At the r²SCAN level, BaCa2MgPt (No. 123) shows a bulk modulus of 32 GPa.

According to MACE-MPA-0 (machine-learned potential), Ti4Fe2IrRh (P4/mmm) (1 + 1 superlattice) has a bulk modulus of 175 GPa.

At the r²SCAN+rVV10 level, MoHg6As7P7 (No. 146) shows a bulk modulus of 27 GPa.

At the r²SCAN level, Co3PdSb4 (No. 194) shows a bulk modulus of 110 GPa.

According to PET-OMat-S (machine-learned potential), Hg2PbGeP4 (No. 82) has a bulk modulus of 56 GPa.

At the HSEsol level, LiN3 (No. 12) shows a bulk modulus of 39 GPa. In experiments on it, the bulk modulus is 19.1 GPa (equation of state).

According to r²SCAN+U, Sn3MoF9 (No. 9) has a bulk modulus of 14 GPa.

According to r²SCAN, CaRh2Si2 (No. 139) has a bulk modulus of 131 GPa.

At the MACE-MPA-0 (machine-learned potential) level, Au2InZn3 (P-4m2) shows a bulk modulus of 63 GPa.

According to r²SCAN+U, NiMn2F6 (No. 146) has a bulk modulus of 52 GPa.

At the r²SCAN level, Y4GaAsS2 (No. 10) shows a bulk modulus of 78 GPa.

According to r²SCAN, Y2RhSe (Cmcm) has a bulk modulus of 86 GPa.

According to r²SCAN, Hf5BN4 (No. 87) has a bulk modulus of 255 GPa.

At the r²SCAN+rVV10 level, HfTe2 (No. 186) shows a bulk modulus of 27 GPa.

At the r²SCAN+D3(BJ) level, TiSeHBr (R3m) shows a bulk modulus of 46 GPa.

According to r²SCAN, K2S2O5 (No. 11) has a bulk modulus of 23 GPa.